{"formula": "RbNiF3 (P63/mmc, from magnetic data, on a single crystal)", "source": "experimental", "direction of the moments": "in the basal plane"}